Crystal & Space group & System & Theory & Result & experiment \\
\hline
ScNi3 & P63/mmc & - & r²SCAN & colour CIELAB (L*) 83; colour CIELAB (a*) -1; colour CIELAB (b*) 3; colour CIELAB (C*) 3 & - \\
C$_{12}$H$_{10}$I$_3$N$_2$Sb & P-1 & - & r²SCAN+rVV10 & bulk modulus 16 GPa & - \\
V$_3$O$_7$ & C2/c & - & r²SCAN+U & mean electron mass 1.50 m_e & - \\
CaSrGe & Pnma & T/K = 300 & r²SCAN & cubic forces at classical thermal displacements percent of harmonic 18; four phonon percent of heat carrying phonons scattering 10; tunnelling percent of conductivity 8 & - \\
Sn$_2$Mn$_3$Ge & P6/mmm & - & r²SCAN & electrons per atom (filled shells, Ge 4s) 1.6; band centre from the Fermi level (filled shells, Ge 4s) -8.67 eV; electrons per atom (filled shells, Ge 4p) 2.9; band centre from the Fermi level (filled shells, Ge 4p) -3.02 eV & - \\
Sc9Al3N2 & P-3m1 & - & r²SCAN & mean on site force constant (Sc) 121 N/m; mean on site force constant (Al) 85 N/m; mean on site force constant (N) 172 N/m & - \\
Na2InSnCl5 & Cmc21 & - & r²SCAN+rVV10 & field gradient Vzz (In) -4.21 ×10²¹ V/m²; field gradient's asymmetry (In) 0.61; quadrupole coupling size (In) 78.5 MHz; highest NQR line (In) 12.7 MHz; field gradient Vzz (Sn) -7.54 ×10²¹ V/m²; field gradient's asymmetry (Sn) 0.21 & - \\
NaSH & P4/nmm & - & HSE & calculated band gap 4.24 eV & - \\
AlFeTb$_3$S$_7$ & P6$_3$ & - & r²SCAN & shear modulus 34.3 GPa; Young's modulus 88.1 GPa; Poisson ratio 0.28; density 5.27 g/cm³; hydrostatic bulk modulus 67.9 GPa; universal anisotropy index 0.03 & - \\
NaMnPuCl6 & P-31c & - & HSE & sizes of the largest moments within atomic spheres (Pu) 4.71 μB; sizes of the largest moments within atomic spheres (Mn) 4.50 μB & - \\
Ti$_3$O$_3$N$_2$ & Cmc2$_1$ & T/K = 600 & r²SCAN & cubic forces at classical thermal displacements percent of harmonic 19; four phonon percent of heat carrying phonons scattering 14; tunnelling percent of conductivity 25 & - \\
B2 VRu & Pm-3m & Pt substituting for V, 1 in 16 & r²SCAN & density of states within about 0.4 eV of the Fermi level 1.163 states/eV per atom & - \\
LaSi3N5 & P212121 & at 300 K & r²SCAN & frequency below which heat is carried (50%) 59 cm-1; frequency below which heat is carried (90%) 317 cm-1 & - \\
ZnIn2SnO6 & R3 & holes & HSE06 + spin-orbit coupling & highest power factor over relaxation time (300 K) 33 ×10¹⁰ W/(m K² s); highest power factor over relaxation time (600 K) 37 ×10¹⁰ W/(m K² s); highest power factor over relaxation time (900 K) 38 ×10¹⁰ W/(m K² s) & - \\
W$_3$Ta$_2$C$_5$ & Amm2 & - & MACE-MPA-0 (machine-learned potential) & lowest optical phonon at the zone centre (negative if imaginary) 109.7 cm⁻¹ & - \\
Heusler AlZrNi$_2$ & - & - & OFR2 & spin moment of Ni 0.00 μB & - \\
RhNiAsO$_6$ & P-31c & - & r²SCAN+U & bulk over shear modulus 1.90; longitudinal sound speed 6.77 km/s; transverse sound speed 3.77 km/s; mean sound speed 4.19 km/s; Debye temperature 578 K; minimum lattice thermal conductivity 1.7 W/(m K) & - \\
Sn$_3$NiLa$_2$ & Pmm2 & - & r²SCAN & energy of formation -0.69 eV/atom & - \\
Sn$_7$Ge$_4$Pb & P3m1 & - & PET-OMat-S (machine-learned potential) & energy of formation 0.08 eV/atom & - \\
Mo3As5 & Pm & - & r²SCAN+rVV10 & net moment 0.00 μB/atom & - \\
NbFeNiRh & Pmmm & - & r²SCAN & magnetisation 0.41 T; spin polarisation at Fermi level -82 % & - \\
AlCr$_4$Nb & F-43m & - & r²SCAN & reflectance (450 nm) 60 %; reflectance (550 nm) 63 %; reflectance (633 nm) 65 %; reflectance (650 nm) 66 % & - \\
LaNbO4 & I41/a & - & HSE & calculated band gap 5.88 eV & LaNbO4 (C2/c): optical gap 4.35 eV (from a fit that allows for excitons, at an unstated temperature, by diffuse reflectance, on a powder) \\
K3BiSe3 & P213 & - & r²SCAN+rVV10 & energy of formation -1.13 eV/atom & - \\
Ni$_4$Co$_5$ & I4/mmm & - & PBEsol+DMFT & largest lasting moment of a d shell in the paramagnet 0.956 μB; largest instantaneous moment of a d shell 1.655 μB & - \\
2H-WS$_2$ & P6$_3$/mmc & - & r²SCAN+rVV10 & bulk modulus 61 GPa & bulk modulus 61 GPa \\
ZnO & Pnma & (100) surface, 14.2 Å film & LDA & surface electron affinity 5.17 eV & ZnO (P63mc): surface electron affinity 4.5 eV \\
Au$_8$Cu$_2$Pd$_5$Zr$_5$ (010) & P2/c & - & the study of adsorption in HSE06 (starting from r²SCAN's structures) & adsorption energy of H by HSE06 -0.42 eV & - \\
La8SbP3Te4 & R-3m & - & r²SCAN+rVV10 & mean Bader basin volume (La) 23.8 Å³; mean Bader basin volume (Sb) 41.3 Å³; mean Bader basin volume (P) 33.9 Å³; mean Bader basin volume (Te) 42.6 Å³ & - \\
N$_2$H$_8$K$_{10}$NaZn$_6$RhF$_{28}$ & P1 & - & r²SCAN+rVV10 & net moment 0.00 μB/atom & - \\
Mn$_9$W$_2$Sc & C2 & - & r²SCAN & bulk modulus 91 GPa & - \\
K$_3$WOS$_4$H & Pmn2$_1$ & - & r²SCAN+rVV10 & bulk over shear modulus 1.75; longitudinal sound speed 3.53 km/s; transverse sound speed 2.01 km/s; mean sound speed 2.23 km/s; Debye temperature 230 K; minimum lattice thermal conductivity 0.50 W/(m K) & - \\